Computed values

Crystal; Symmetry; expt.; Functional; Average volume per atom [A^3/atom]
bromellite (beryllium monoxide); -; volume = 6.90 Å³/atom (diffraction); r2SCAN; 7.0
triclinic sodium hexafluorophosphate; P1; NaPF6 (Fm-3m): volume = 13.79 Å³/atom (diffraction); r2SCAN+rVV10; 14.8